Crystal & Space group & lab value & Theory & Remark & Unit-cell edge length b [Å] \\
\hline
silver tricyanomethanide & Ima2 & a = 8.008, b = 10.072, c = 6.228 Å (single crystal, 250 K, single-crystal X-ray diffraction, on the paper's own axes) & r2SCAN+rVV10 & doubtful & 9.465 \\